{"formula": "KNaRbSb", "sg": "P-3m1, trigonal", "xc": "HSE06", "calculated widest gap near the Fermi level [eV]": 0.875, "calculated gap between filled and empty levels [eV]": 0.875}
{"formula": "BaCa2Se4Zn", "sg": "Cmcm, orthorhombic", "case": "Lu-for-Ba substitution (Lu_{Ba}), doped with 16.7% lutetium", "xc": "HSE06", "calculated widest gap near the Fermi level [eV]": 2.157, "calculated gap between filled and empty levels [eV]": 0.000}
{"formula": "S", "sg": "P2_12_12_1, orthorhombic", "xc": "HSE06+D3(BJ)", "calculated widest gap near the Fermi level [eV]": 2.635, "calculated gap between filled and empty levels [eV]": 2.635, "experimental value": "S (Fddd): band gap 2.6 eV (300 K)"}
{"formula": "Cs2P2Pt", "sg": "Cmcm, orthorhombic", "case": "neutral Cs vacancy (V_{Cs}) (14-fold site), 30 atoms per supercell", "xc": "HSE06", "remark": "doubtful: the run may have ended in a false, metastable or unconverged electronic or spin state", "calculated widest gap near the Fermi level [eV]": 1.576, "net spin moment of the cell [μB]": 0.001, "largest spin moment on one atom [μB]": 0.001}
{"formula": "baddeleyite-type O2Ti", "case": "Mg-for-Ti substitution (Mg_{Ti}), substitution level 1/8", "xc": "PBEsol", "calculated widest gap near the Fermi level [eV]": 2.362, "calculated gap between filled and empty levels [eV]": 0.000, "experimental value": "undoped O2Ti (phase not stated): band gap 3.2 eV"}
{"formula": "AgI5Na4", "sg": "R-3m, rhombohedral", "case": "neutral Na vacancy (V_{Na}) (site 2 of 2), 30 atoms per supercell", "xc": "TM", "calculated widest gap near the Fermi level [eV]": 2.928, "calculated gap between filled and empty levels [eV]": 0.000}
{"formula": "β′-MoO3", "xc": "AM05+U", "calculated widest gap near the Fermi level [eV]": 1.906, "calculated gap between filled and empty levels [eV]": 1.906, "experimental value": "MoO3 (Pnma): optical gap 3.05 eV"}
{"formula": "two-layer pseudowollastonite (CaO3Si)", "xc": "r2SCAN0", "calculated widest gap near the Fermi level [eV]": 7.701, "calculated gap between filled and empty levels [eV]": 7.701}
{"formula": "La4LuO9Y", "sg": "Cm, monoclinic", "xc": "B3PW91", "calculated widest gap near the Fermi level [eV]": 5.807, "calculated gap between filled and empty levels [eV]": 5.807}
{"formula": "Al2GaInN4", "sg": "Amm2, orthorhombic", "case": "As-for-N substitution (As_{N}) (next to 2 Al and 2 Ga), substitution level 1/32", "xc": "PBEsol+D3(BJ)", "calculated widest gap near the Fermi level [eV]": 1.404, "calculated gap between filled and empty levels [eV]": 1.404}
{"formula": "zircon GdO4V", "case": "Zr-for-vanadium substitution (Zr_{V}), doped with 16.7% zirconium", "xc": "HSE06", "calculated widest gap near the Fermi level [eV]": 4.106, "calculated gap between filled and empty levels [eV]": 0.000, "net spin moment of the cell [μB]": 41, "largest spin moment on one atom [μB]": 6.848}
{"formula": "Cd4SeTe4Zn", "sg": "Cm, monoclinic", "case": "neutral Te vacancy (V_{Te}) (site 1 of 4), 30 atoms per supercell", "xc": "PBEsol", "calculated widest gap near the Fermi level [eV]": 0.563, "calculated gap between filled and empty levels [eV]": 0.563}
{"formula": "As2GaIn", "sg": "I-42m, tetragonal", "case": "Sn-for-In substitution (Sn_{In}) (site 1 of 2), substitution level 1/8", "xc": "r2SCAN", "calculated widest gap near the Fermi level [eV]": 0.205, "calculated gap between filled and empty levels [eV]": 0.000, "experimental value": "Ga0.5In0.5As (alloy): band gap 0.8 eV (polycrystal, 100 K, direct, n = 5e16 to 2.5e18 cm-3, photoconductivity)"}
{"formula": "Ga2O8SbTa", "sg": "Cmmm, orthorhombic", "xc": "r2SCANh", "calculated widest gap near the Fermi level [eV]": 3.328, "calculated gap between filled and empty levels [eV]": 3.328}
{"formula": "As4Cd2GeSn", "sg": "I-4, tetragonal", "xc": "HSE06", "calculated widest gap near the Fermi level [eV]": 0.344, "calculated gap between filled and empty levels [eV]": 0.344}
{"formula": "O4Pb3", "sg": "Pbam, orthorhombic", "xc": "OFR2", "calculated widest gap near the Fermi level [eV]": 1.119, "calculated gap between filled and empty levels [eV]": 1.119, "experimental value": "O4Pb3 (red lead, P42/mbc): band gap 2.14 eV"}
{"formula": "CrGaO6V2", "sg": "R3, rhombohedral", "case": "neutral vanadium self-interstitial, 40 atoms per supercell", "xc": "HISS", "remark": "doubtful", "calculated widest gap near the Fermi level [eV]": 1.431}
{"formula": "As6Ga5In", "sg": "P-4m2, tetragonal", "case": "Zn-for-Ga substitution (Zn_{Ga}) (site 3 of 3), substitution level 1/20", "xc": "r2SCAN", "calculated widest gap near the Fermi level [eV]": 0.624, "calculated gap between filled and empty levels [eV]": 0.000}
{"formula": "Ga7Te10", "sg": "R32, rhombohedral", "case": "Pt-for-Te substitution (Pt_{Te}) (site 3 of 5), substitution level 1/20", "xc": "BEEF-vdW", "calculated widest gap near the Fermi level [eV]": 0.751, "calculated gap between filled and empty levels [eV]": 0.751}
{"formula": "Al3N5Sc2", "sg": "Imm2, orthorhombic", "case": "neutral Sc vacancy (V_{Sc}), 50 atoms per supercell", "xc": "r2SCAN", "calculated widest gap near the Fermi level [eV]": 1.623, "calculated gap between filled and empty levels [eV]": 0.780}
{"formula": "Ga4InN5", "sg": "Imm2, orthorhombic", "xc": "PBEsol", "calculated widest gap near the Fermi level [eV]": 0.973, "calculated gap between filled and empty levels [eV]": 0.973, "experimental value": "Ga4InN5 (alloy, P63mc): band gap 2.58 eV (film, 51 nm, band-edge photoluminescence peak)"}
{"formula": "SeV", "sg": "Cmcm, orthorhombic", "xc": "HISS", "calculated widest gap near the Fermi level [eV]": 3.619, "calculated gap between filled and empty levels [eV]": 3.619, "largest spin moment on one atom [μB]": 2.690}
{"formula": "CdMgO3Zn", "sg": "P6_3mc, hexagonal", "case": "neutral Zn-on-Mg antisite defect (Zn_{Mg}), 48 atoms per supercell", "xc": "PBEsol", "calculated widest gap near the Fermi level [eV]": 0.498, "calculated gap between filled and empty levels [eV]": 0.498}
{"formula": "Ba2HfSe4", "sg": "P2_1/m, monoclinic", "case": "Na-for-Ba substitution (Na_{Ba}) (site 2 of 2), doped with 25% sodium", "xc": "HSE06", "calculated widest gap near the Fermi level [eV]": 2.033, "calculated gap between filled and empty levels [eV]": 0.000}
{"formula": "AgBiSnS4", "sg": "Imma", "case": "Al substituting for Sn, 1 in 4", "xc": "HSE06", "remark": "doubtful: the k-mesh, or the interpolation on it, may be too coarse", "calculated widest gap near the Fermi level [eV]": 0.805}
{"formula": "Br3CdCs", "sg": "P6_3/mmc, hexagonal", "case": "neutral Cd self-interstitial (Cd_{i}), 30 atoms per supercell", "xc": "HSE06", "calculated widest gap near the Fermi level [eV]": 2.852, "calculated gap between filled and empty levels [eV]": 2.852, "experimental value": "undoped Br3CdCs (P63/mmc): optical gap 4.1 eV (experimental value quoted from earlier work)"}
{"formula": "Rb2TaSCl5", "sg": "I4mm", "case": "neutral Ta vacancy, 36-atom cell", "xc": "r2SCAN0", "calculated widest gap near the Fermi level [eV]": 3.179, "calculated gap between filled and empty levels [eV]": 3.179, "net spin moment of the cell [μB]": 1, "largest spin moment on one atom [μB]": 0.381}
{"formula": "N7Sc4Y3", "sg": "R-3m, rhombohedral", "case": "neutral Y vacancy (V_{Y}) (site 1 of 2), 42 atoms per supercell", "xc": "r2SCAN", "remark": "doubtful: the moment doesn't fit the electron count, so bands are partly filled on this k-mesh", "calculated widest gap near the Fermi level [eV]": 0.710, "calculated gap between filled and empty levels [eV]": 0.000}
{"formula": "As6Ga7InP2", "sg": "P1, triclinic", "case": "neutral Ga-on-P antisite defect (Ga_{P}) (site 2 of 2), 32 atoms per supercell", "xc": "r2SCAN", "calculated widest gap near the Fermi level [eV]": 0.456, "calculated gap between filled and empty levels [eV]": 0.000}
{"formula": "LiP", "sg": "P2_1/c, monoclinic", "case": "Te-for-P substitution (Te_{P}) (4-fold site), substitution level 1/32", "xc": "HSE06", "calculated widest gap near the Fermi level [eV]": 0.794, "calculated gap between filled and empty levels [eV]": 0.794, "net spin moment of the cell [μB]": 1, "largest spin moment on one atom [μB]": 0.245}
{"formula": "Cs2SiZn", "sg": "Cmcm, orthorhombic", "case": "neutral Si vacancy (V_{Si}), 32 atoms per supercell", "xc": "HSE06", "remark": "doubtful: a hybrid seldom loses a moment, so this one has probably kept a false state from its start", "calculated widest gap near the Fermi level [eV]": 0.394, "net spin moment of the cell [μB]": 0.000, "largest spin moment on one atom [μB]": 0.000}
{"formula": "dreyerite (BiO4V)", "case": "W-for-vanadium substitution (W_{V}), doped with 25% tungsten", "xc": "PBEsol", "calculated widest gap near the Fermi level [eV]": 2.687, "calculated gap between filled and empty levels [eV]": 0.000}